Simulation summary

When orthorhombic Ti2O3(OH)2·2H2O [Pmn21] is calculated with r²SCAN, the net magnetization is 0.00 Bohr magnetons per atom.

When tetragonal NiTaHf2H4 [P4/mmm] is calculated with r²SCAN, the volume is 10.1 Å³/atom.

We ran r²SCAN on monoclinic NbSeS [Pm] and found that its theoretical band gap Eg is 0.25 eV.

When cubic GaMgLi2 [F-43m] is calculated with r²SCAN, the density is 2.62 g/cc, the energy relative to competing phases is 6 meV/atom, the cohesive energy is 2.18 eV per atom and the density of states at the Fermi level is 0.28 per eV per atom.

When trigonal Si35BC35N [P31m] is calculated with time-dependent r2SCAN, the energy loss at the strongest EEL peak by time-dependent density functional theory is 22.7 eV.

When undoped GaAs0.6P0.4 (alloy, F-43m) is measured, the band gap is 1.91 eV (300 K). We ran PBE on Si substituting for As (site 2 of 3) in Ga5P2As3 [Cm] (1 in 9) and found that its theoretical widest gap in the density of states around EF is 0.371 eV and its theoretical HOMO-LUMO gap is 0.000 eV.

We ran r2SCAN+rVV10 on RbIrTe2 [R-3m] and found that its theoretical band gap Eg is 1.09 eV.

When monoclinic Cr5NaSe8 [C2/m] is calculated with r²SCAN, the density is 5.11 g/cc, the energy relative to competing phases is 45 meV/atom and the cohesive energy is 3.63 eV per atom.

We ran rev-vdW-DF2 on an ultrathin sheet of rhombohedral CdSiCl6 [R3] (1 ML) and found that its energy of cleavage is 0.19 J m⁻².

Experiment gives RuV (Pm-3m) a = 3.003 Å (polycrystal, X-ray diffraction). When CsCl-type RuV is calculated with PBEsol, the density is 9.627 g/cc, the average nearest-neighbour interatomic distance is 2.573 Å, the length of lattice vector a is 2.971 Å and the mean distance between the ruthenium site and the 8 closest atoms is 2.573 Å.

When triclinic SbXeF9 [P1] is calculated with r2SCAN+D4, the net magnetization is 0.00 Bohr magnetons per atom.

Experimentally, ZnO (P63mc) has a hole mass of 0.59 m_e (wurtzite). When wurtzite zinc(II) oxide [P63mc] is calculated with PBE, the mh* (harmonic average over directions) is 0.404 m₀.

When orthorhombic WLuN3 [Pna21] is calculated with r²SCAN, the formation energy from the elements is -1.16 eV per atom.

We ran r²SCAN on triclinic Ta2H7SiAs3O18 [P1] and found that its density is 4.39 g/cc, its energy relative to competing phases is 30 meV/atom and its cohesive energy is 4.88 eV per atom.

When cubic PtMg2Li [Fm-3m] is calculated with PBE, the net magnetization is 0.00 Bohr magnetons per atom.

We ran r²SCAN on hexagonal Mn8ScGe4 [P6/mmm] and found that its formation energy from the elements is -0.14 eV per atom.

We ran PET-OMAD-S (machine-learned potential) on hexagonal MoNbTaP3 [P-6] and found that its lowest zone-center optical phonon frequency (negative if imaginary) is 156.1 1/cm.

We ran r²SCAN on CaMoO4 [I41/amd] (on the lattice of CaCrO4) (remark: doubtful) and found that its mh* (harmonic average over directions) is 2.561 m₀.

When monoclinic magnesium bromide chloride [P21/c] is calculated with an optimally tuned hybrid with spin-orbit coupling, the theoretical band gap Eg is 8.12 eV.

We ran HSE06 on monoclinic Mg2BaSb2 [C2/m] and found that its theoretical band gap Eg is 1.42 eV.

We ran DD-r2SCANH with spin-orbit coupling on hexagonal ThK2F6 [P-62m] and found that its theoretical band gap Eg is 12.11 eV.

We ran PBEsol on tetragonal MgLa2Sb4 [P-4m2] (compare: elements) and found that its PBEsol equilibrium volume is 29.65 Å³/atom and its energy of formation ΔEf (GGA-PBEsol) is -0.837 eV per atom.

We ran PBEsol on rhombohedral CoFeSi4 [R-3m] and found that its volume is 12.7 Å³/atom.

When cubic sodium hexafluoroantimonate(V) [Fm-3m] is calculated with r²SCAN, the density is 2.99 g/cc and the cohesive energy is 3.84 eV per atom.

Measurements on Ba3P14 (P21/c) find a volume of 24.94 Å³/atom (diffraction). When monoclinic Ba3P14 [Pm] is calculated with r2SCAN+rVV10, the volume is 26.6 Å³/atom.

When the (101) surface plane of orthorhombic TiUO5 [Pbcm] is calculated with r2SCAN+rVV10, the surface ionisation energy I at the semilocal level is 6.88 eV and the surface electron affinity (semilocal DFT) is 5.29 eV.

When rhombohedral DyLiS2 [R-3m] is calculated with HSE06 (remark: 4f levels left out), the theoretical Eg^dir is 3.42 eV.

When tetragonal AlGa2As3 [I-4m2] (+2.25% strain applied along the [100] axis) is calculated with revPBE+D3(BJ), the mh* (harmonic average over directions) is 0.126 m₀.

We ran SevenNet-0 (machine-learned potential) on trigonal ordered ZnS0.5Se0.5 [P3m1] (+2% strain applied along the [11-20] axis) and found that its lowest zone-center optical phonon frequency (negative if imaginary) is 67.51 1/cm.

When rhombohedral nickel(II) selenide is calculated with PBE, the net magnetization is 0.00 Bohr magnetons per atom.

In experiments on CdSe (P63mc), the bulk modulus is 53.4 GPa. We ran PBEsol on zinc-blende cadmium selenide [F-43m] and found that its compression modulus is 51 GPa.

Experimentally, NiTiO3 (R-3) has a volume of 10.11 Å³/atom (diffraction). We ran r²SCAN on LiNbO3-type nickel(II) titanate and found that its volume is 10.0 Å³/atom.